DFT results

[r2SCAN+SOC] KSn(SO4)F (space group P-1), electrons: highest power factor over relaxation time (300 K) = 16 ×10¹⁰ W/(m K² s), highest power factor over relaxation time (600 K) = 32 ×10¹⁰ W/(m K² s), highest power factor over relaxation time (900 K) = 41 ×10¹⁰ W/(m K² s)
[GW (G0W0 from r2SCAN)] γ-InSe (space group R3m, no. 160), shear strain of +2.25% between the [1-100] and [11-20] directions: theoretical band gap = 1.43 eV; vs expt.: unstrained InSe (γ, R3m): band gap = 1.25 eV (single crystal, 298 K, PL peak energy, exfoliated multilayer flake about 20 nm thick, photoluminescence)
[HISS] lithium gallium selenide (LiGaSe2) (space group P-4m2, no. 115): theoretical band gap = 2.80 eV; vs expt.: LiGaSe2 (Pna21): band gap = 3.66 eV (at 80 K, from the optical absorption edge, on a single crystal)
[MACE-MPA-0 (machine-learned potential)] Eu3Sn2Se2Te3 (space group C2/m) (remark: without LO-TO splitting): highest zone-center phonon = 127 cm⁻¹
[r2SCAN] chromium nitride (CrN) (space group P-6m2, no. 187), neutral V_Cr, Cr-rich chemical potentials: unrelaxed formation energy = 2.35 eV, change of net moment = 3.4 μB
[AM05] Cs2WOBr2Cl3 (space group Fmm2) (remark: doubtful: it includes the strain energy of another functional's geometry): energy of mixing from Cs2WOBr5 and Cs2WOCl5 in the I4mm structure = 2.004 meV/atom
[r2SCAN] Ti-Ir compound TiIr2 (space group Cmmm, no. 65), 193Ir Mössbauer resonance: mean isomer shift against Ir metal = 0.84 mm/s
[HSE06] Ti-Pt-Rh-Zn compound TiPtRhZn (space group I-4m2, no. 119): density of states within about 0.2 eV of the Fermi level = 0.276 states/eV per atom, mean Fermi velocity = 7.301 10⁵ m/s
[r2SCAN] Ca-Au-Sn compound Ca2Au6Sn3 (space group P-62m, no. 189): states at the Fermi level per eV per atom of its element (Ca 3d) = 0.30, states at the Fermi level per eV per atom of its element (Au 5d) = 0.093, states at the Fermi level per eV per atom of its element (Sn 5s) = 0.051, states at the Fermi level per eV per atom of its element (Sn 5p) = 0.49
[r2SCAN] HfO2, Nb migration by the vacancy mechanism, polar orthorhombic, on Hf's site, paired with a vacancy of Hf, charge -3 (remark: The r2SCAN search in the smaller supercell gave a path whose top lies 0.3 eV above this path's highest saddle in that same cell; this method missed its lab check): migration barrier (along [0 0 1]) = 2.63 eV
[MACE-MPA-0 (machine-learned potential)] ZrGeSiN4 (space group Imma, no. 74), (001) plane strained biaxially by -0.5%: volume = 11.0 Å³ per atom
[r2SCAN] zirconium osmium boride (ZrOsB) (space group I41/amd, no. 141): volume = 13.5 Å³ per atom
[r2SCAN] Mn-Ga compound Mn6Ga29 (space group P-1, no. 2): bulk modulus = 77 GPa
[r2SCAN+rVV10] amorphous silicon calcium oxynitride (Ca/(Si+Ca) = 0.34, N/(N+O) = 0.52) (remark: a learned potential made the glass; this method failed its lab check; its conductivities tend to be low): Allen-Feldman thermal conductivity at 300 K = 0.954 W/(m K), thermal diffusivity at 300 K = 0.470 mm²/s
[r2SCAN] Na3TeO3F3 (space group R3, no. 146): field gradient Vzz (Te) = 28.9 ×10²¹ V/m², field gradient's asymmetry (Te) = 0.00, field gradient Vzz (O) = 14.6 ×10²¹ V/m², field gradient's asymmetry (O) = 0.06, quadrupole coupling size (O) = 9.01 MHz, highest NQR line (O) = 2.70 MHz
[r2SCAN] Sr-Au-In compound SrAu2In2 (space group Pnma, no. 62): interband ε2 (3 eV) = 8.6, interband ε2 (5 eV) = 4.5
[r2SCAN+rVV10] C8H11N3O4Zn (space group P-1, no. 2): nearest neighbours (N–H) = 1.01 Å, nearest neighbours (C–H) = 1.08 Å, nearest neighbours (C–O) = 1.26 Å, nearest neighbours (C–N) = 1.33 Å, nearest neighbours (Zn–O) = 2.04 Å
[r2SCAN+rVV10 and r2SCAN] AlAsO3 (space group R-3): electron Frohlich coupling = 2.29, electron polaron binding = 221 meV, electron polaron mass = 2.3 m_e, hole Frohlich coupling = 2.09, hole polaron binding = 201 meV, hole polaron mass = 1.8 m_e
[r2SCAN+U] NiMn2Fe3P6O24 (space group P1, no. 1): elastic constant (C24) = 16.0 GPa, elastic constant (C25) = 3.7 GPa, elastic constant (C26) = 20.8 GPa, elastic constant (C34) = 6.0 GPa, elastic constant (C35) = -14.0 GPa, elastic constant (C36) = 12.6 GPa
[HSE06] Al2In2N3Sb (space group Cm, no. 8): volume = 16.9 Å³ per atom
[r2SCAN+rVV10] C8H8O2Se (space group P-1, no. 2): formation energy = -0.18 eV per atom
[r2SCAN+U] magnesium zinc manganese oxide (Mg2ZnMnO4) (space group I-42m, no. 121): rms displacement along one axis at 298 K (Mg) = 0.079 Å, rms displacement along one axis at 298 K (Zn) = 0.083 Å, rms displacement along one axis at 298 K (Mn) = 0.085 Å, rms displacement along one axis at 298 K (O) = 0.082 Å
[r2SCAN+rVV10] Sr-La-Rh compound SrLaRh (space group R-3m, no. 166): mean Bader basin volume (Sr) = 32.4 Å³, mean Bader basin volume (La) = 33.2 Å³, mean Bader basin volume (Rh) = 38.1 Å³
[PBEsol] KCuH2 (space group C2/m), +3% uniaxial strain along [001]: theoretical smallest direct gap = 1.411 eV